compound & space group & functional & result & lab value \\
\hline
CuAu & Pm-3m & r²SCAN & energy above hull 5 meV/atom; cohesive energy 3.71 eV/atom; states at Fermi level 0.28 per eV per atom; unenhanced Sommerfeld coefficient 1.34 mJ/(mol K²); density 14.91 g/cm³; formation energy with spin-orbit coupling -0.059 eV/atom & CuAu (P4/mmm): formation enthalpy -18 kJ/mol (320 K); CuAu (tetra-auricupride, P4/mmm): density 15.03 g/cm³ \\
Ba3LaPa2N6 & C2/m & r²SCAN & energy above hull 0.0 meV/atom; cohesive energy 5.73 eV/atom; states at Fermi level 0.24 per eV per atom; unenhanced Sommerfeld coefficient 6.8 mJ/(mol K²); density 8.02 g/cm³; formation energy with spin-orbit coupling -1.448 eV/atom & - \\
Sr2RuPt3Ge4 & P-4m2 & r²SCAN & energy above hull 0.0 meV/atom; cohesive energy 5.04 eV/atom; states at Fermi level 0.40 per eV per atom; unenhanced Sommerfeld coefficient 9.4 mJ/(mol K²); density 9.92 g/cm³; formation energy with spin-orbit coupling -0.779 eV/atom & - \\
Sc$_3$Ti & Imm2 & r²SCAN & energy above hull 60 meV/atom; cohesive energy 4.13 eV/atom; states at Fermi level 0.30 per eV per atom; unenhanced Sommerfeld coefficient 2.80 mJ/(mol K²); density 3.29 g/cm³ & - \\
Y$_3$Ni$_2$Ge$_3$ & Cmcm & r²SCAN & energy above hull 0.0 meV/atom; cohesive energy 5.04 eV/atom; states at Fermi level 0.30 per eV per atom; unenhanced Sommerfeld coefficient 5.68 mJ/(mol K²); density 6.58 g/cm³ & - \\
WCoRu & Ima2 & r²SCAN & energy above hull 119 meV/atom; cohesive energy 6.23 eV/atom; states at Fermi level 0.81 per eV per atom; unenhanced Sommerfeld coefficient 5.70 mJ/(mol K²); density 14.37 g/cm³; formation energy with spin-orbit coupling 0.104 eV/atom & - \\
Ra$_3$Mn$_2$IrO$_9$ & R-3m & r2SCAN+U & energy above hull 45 meV/atom; states at Fermi level 0.10 per eV per atom; unenhanced Sommerfeld coefficient 3.5 mJ/(mol K²); density 8.63 g/cm³; formation energy with spin-orbit coupling -2.239 eV/atom & - \\
CoZn$_2$ & Cmcm & r²SCAN & energy above hull 74 meV/atom; cohesive energy 2.55 eV/atom; states at Fermi level 0.24 per eV per atom; unenhanced Sommerfeld coefficient 1.74 mJ/(mol K²); density 8.47 g/cm³ & - \\
Rb$_2$PrUS$_4$ & P2/m & r2SCAN+rVV10 & energy above hull 0.0 meV/atom; states at Fermi level 0.06 per eV per atom; unenhanced Sommerfeld coefficient 1.12 mJ/(mol K²); density 4.84 g/cm³; net moment without 4f moments 3 μB per formula unit & - \\
Y$_4$Au$_3$Al & Pmm2 & r²SCAN & energy above hull 25 meV/atom; cohesive energy 4.61 eV/atom; states at Fermi level 0.73 per eV per atom; unenhanced Sommerfeld coefficient 13.68 mJ/(mol K²); density 8.39 g/cm³; formation energy with spin-orbit coupling -0.850 eV/atom & - \\
La2AuSn8 & P4/mmm & r²SCAN & energy above hull 122 meV/atom; cohesive energy 3.74 eV/atom; states at Fermi level 0.50 per eV per atom; unenhanced Sommerfeld coefficient 13.0 mJ/(mol K²); density 7.85 g/cm³; formation energy with spin-orbit coupling -0.343 eV/atom & - \\
Ti2Ir6B & P4/mmm & r²SCAN & energy above hull 103 meV/atom; cohesive energy 7.14 eV/atom; states at Fermi level 0.33 per eV per atom; unenhanced Sommerfeld coefficient 7.11 mJ/(mol K²); density 16.83 g/cm³; formation energy with spin-orbit coupling -0.641 eV/atom & - \\
Mg$_2$Hf$_3$Zr$_2$ & Cmmm & r²SCAN & energy above hull 75 meV/atom; cohesive energy 4.78 eV/atom; states at Fermi level 0.84 per eV per atom; unenhanced Sommerfeld coefficient 13.79 mJ/(mol K²); density 7.80 g/cm³; formation energy with spin-orbit coupling 0.055 eV/atom & - \\
ordered Zn$_2$Ga$_{0.5}$Al$_{0.5}$ & Pmmm & r²SCAN & energy above hull 54 meV/atom; cohesive energy 2.00 eV/atom; states at Fermi level 0.27 per eV per atom; unenhanced Sommerfeld coefficient 1.92 mJ/(mol K²); density 6.53 g/cm³ & - \\
Eu$_2$O$_2$(SO$_4$) & C2/c & r²SCAN & energy above hull 0.0 meV/atom; cohesive energy 5.27 eV/atom; states at Fermi level 0.11 per eV per atom; unenhanced Sommerfeld coefficient 2.25 mJ/(mol K²); density 6.41 g/cm³ & - \\
CePt$_2$Zn & P6$_3$/mmc & r²SCAN & energy above hull 17 meV/atom; cohesive energy 5.17 eV/atom; states at Fermi level 1.19 per eV per atom; unenhanced Sommerfeld coefficient 11.20 mJ/(mol K²); density 12.66 g/cm³; formation energy with spin-orbit coupling -0.938 eV/atom & - \\